First-principles data

compound	symmetry	method	remark	E_f [eV atom⁻¹]	measured
OsAs2Se	P21/c	GGA-PBEsol	-	-0.23	-
Mg6Rh5Ir	Immm	r²SCAN	-	-0.44	-
Ca2MgNiGa6	P-3m1	r²SCAN	-	-0.41	-
CaCu4O3	Pc	r²SCAN	-	-1.15	-
Cu3Au-type PdAu3	-	vdW-DF2	-	-0.07	PdAu3 (alloy, Fm-3m): formation enthalpy = -32 kJ/mol (298 K, direct reaction calorimetry)
Zn5Te4S	Imm2	HSE	-	-0.66	-
LaNiCuGa2	P4/nmm	r²SCAN	-	-0.52	-
MgAuZn	Cmcm	r²SCAN	-	-0.42	-
NaBaP	P4/nmm	GGA-PBEsol	-	-0.78	-
W2P3	C2/m	r²SCAN	-	-0.40	-
zircon-type HoVO4	-	B3LYP	-	-3.35	-
Pr4B4O11F2	C2/c	r²SCAN	-	-3.37	-
Tl4Bi3Sb	P-43m	r2SCAN+rVV10	-	0.19	-
Nb3Zn2	I4/mmm	AM05	doubtful: it includes the strain energy of another functional's geometry	0.06	-
Ba3Ta2Se9	P21/c	revPBE+D3	-	-1.28	-
GaPO4	P2/c	HSE	-	-2.24	GaPO4 (trigonal, P3121): formation enthalpy = -1413 kJ/mol, or -2.441 eV/atom